First-principles data

- Hf₃Ca₂O₈ [C2/m]: an estimate of Ce³⁺'s light (PBEsol ΔSCF and a learned potential's force constants) estimated Stokes shift for trivalent cerium 0.60 eV, estimated bandwidth of each component of the Ce³⁺ emission doublet at 300 K 320 meV